Benchmark for UO3 (Pm-3m)

### Formation energy
| source | value | notes |
|---|---|---|
| lab | -1214.2 kJ/mol, or -3.1461 eV/atom | formation enthalpy, δ, 298 K |
| lab | -290 kcal/mol, or -3.14 eV/atom | formation enthalpy, δ, 298 K, solution calorimetry |
| lab | -1209 kJ/mol, or -3.133 eV/atom | formation enthalpy, 298.15 K, evaluated calorimetric data |
| lab | -291.5 kcal/mol, or -3.16 eV/atom | formation enthalpy, δ, cubic, 298 K |
| r2SCAN+rVV10 | -3.201 eV/atom | calculated |
| r2SCAN+U | -3.126 eV/atom | calculated |
| r²SCAN | -3.221 eV/atom | calculated |
| r2SCAN+D4 | -3.228 eV/atom | calculated |
| r2SCANh | -3.278 eV/atom | calculated |
| the learned potential PET-OMATPES, at its own relaxed structure and not DFT's | -3.259 eV/atom | calculated |
| GGA-PBEsol | -3.034 eV/atom | calculated |
| SevenNet-0 (machine-learned potential) | -3.133 eV/atom | calculated |
| LDA | -3.243 eV/atom | calculated |
| HSE | -3.228 eV/atom | calculated |

### Density
| source | value | notes |
|---|---|---|
| lab | 6.67 g/cm³ | δ, X-ray |
| HSE | 6.85 g/cm³ | calculated |
| LDA | 6.87 g/cm³ | calculated |
| r2SCAN+rVV10 | 6.73 g/cm³ | calculated |
| r²SCAN | 6.69 g/cm³ | calculated |
| r2SCANh | 6.78 g/cm³ | calculated |
| GGA-PBEsol | 6.752 g/cm³ | calculated |
| r2SCAN+U | 6.68 g/cm³ | calculated |
| r2SCAN+D4 | 6.72 g/cm³ | calculated |

### Lattice constant a
| source | value | notes |
|---|---|---|
| lab | 4.156 Å | ReO3 type, unstable phase |
| GGA-PBEsol | 4.128 Å | calculated |
| HSE | 4.108 Å | calculated |